Computed values

## rhombohedral SnSb$_2$Te$_4$ [R-3m], two-dimensional (2D) nanosheet, 1 layer
rev-vdW-DF2 results
cleavage energy: 0.4 J/m2

## MoNS [R-3m]
r²SCAN+rVV10 results
volume: 15 Å³/atom

## tetragonal ferric antimonate [P-42$_1$m]
r2SCAN results
magnetic moment: 0.0 μB/atom

## NbMoRuC [P-6m2]
r2SCAN results
density of states within about 0.2 eV of the Fermi level: 0.579 states/eV per atom

## cubic LiBeSb [F-43m]
r2SCAN results
bulk modulus: 58 GPa

## cubic NiAsSe [P2$_1$3]
PBEsol results
volume: 16 Å³/atom
experiment: volume 16.66 Å³/atom (diffraction)

## Sc3MoC4 [Immm]
r2SCAN results
formation energy: -0.5 eV/atom

## tetragonal Nb$_2$Sn$_5$ [P4/mbm]
r²SCAN+rVV10 results
density: 8.29 g/cm³
energy above competing phases: 245 meV/atom
cohesive energy: 4.30 eV/atom
states at Fermi level: 0.68 per eV per atom

## monoclinic silver tetrachloroaluminate [C2/m], two-dimensional (2D) nanosheet, 1 layer
PBE+D3(BJ) results
cleavage energy: 0.2 J/m2

## Pt2Al3 [P-3m1], +1.5% biaxial strain in the (0001) plane
PBEsol results
resistivity from phonons at 300 K (in the basal plane): 5.693 μΩ cm
resistivity from phonons at 300 K (along c): 9.728 μΩ cm
electron-phonon coupling constant λ: 0.176
electrons' mean free path at 300 K: 27.17 nm

## rhombohedral PbHgF$_6$ [R-3]
r2SCAN results
volume: 16 Å³/atom

## tetragonal SrMgBiSb [P4/nmm]
r2SCAN results
least plasma energy over polarisations: 0.29 eV
share of sunlight that a flat surface absorbs: 52 %
plasmonic quality −ε1/ε2 at 555 nm: 0.00
reflectance at 555 nm: 25 %
transmittance of daylight through a film 10 nm thick: 62 %
contrast of the reflectance between polarisations at 555 nm: 19 points

## rhombohedral ScInN$_2$ [R-3m]
AM05 results
volume: 12 Å³/atom

## tetragonal AlBAs$_2$ [P-4m2], +1% biaxial strain in the (001) plane
PBEsol results
strain normal to the (001) plane: -0.665 %

## tetragonal K$_4$WMoTc$_2$O$_{12}$ [I4$_1$/amd]
r²SCAN+rVV10 results
magnetic moment: 0.0 μB/atom

## hexagonal Mg$_2$PBr [P-6m2], +3% shear strain between [1-100] and [11-20]
HSE06@PBE results
theoretical smallest direct gap: 1.603 eV

## 4H-plumbous iodide, two-dimensional (2D) nanosheet, 2 layers
PET-MAD-S 1.6+D3(BJ) (machine-learned potential) results
cleavage energy: 0.2 J/m2

## Mo [Im-3m], +1.5% shear strain between [110] and [001]
PBEsol results
theoretical band gap: 0.0 eV
experiment: unstrained Mo (Im-3m): band gap 0 eV (a metal, no gap)

## HBO [Pca21]
r2SCAN results
density: 1.81 g/cm³
energy above competing phases: 20 meV/atom
cohesive energy: 5.20 eV/atom

## RhCuAl2 [P4/mmm]
r2SCAN results
lowest optical phonon at the zone centre (negative if imaginary): 136.0 cm⁻¹
resistivity from phonons at 300 K (in the basal plane): 10.63 μΩ cm
resistivity from phonons at 300 K (along c): 8.346 μΩ cm
electron-phonon coupling constant λ: 0.411
electrons' mean free path at 300 K: 17.89 nm

## tetragonal SrAl$_4$ [I4/mmm], on the lattice of SrGa4
PBEsol results
density of states within about 0.2 eV of the Fermi level: 0.260 states/eV per atom

## trigonal YScAlN$_3$ [P3m1], point defect $\mathrm{V_{Al}}^{0}$, 24-atom cell
PBE results
remark: doubtful: the moment doesn't fit the electron count, so bands are partly filled on this k-mesh
theoretical widest gap near the Fermi level: 0.730 eV
theoretical gap between filled and empty levels: 0.000 eV

## monoclinic (HF)$_4$(ClF) [P2$_1$]
r²SCAN+D4 results
volume: 11 Å³/atom

## γ-copper monobromide [F-43m], at 2 GPa
PBEsol results
Poisson's ratio (Hill average): 0.417
longitudinal speed of sound in a polycrystal: 3.776 km/s
transverse speed of sound in a polycrystal: 1.425 km/s
elastic Debye temperature: 174.1 K
experiment: CuBr (F-43m) at ambient pressure: longitudinal speed of sound 3.33 km/s (single crystal, low temperature, resonant Brillouin scattering), Debye temperature 207 K (300 K)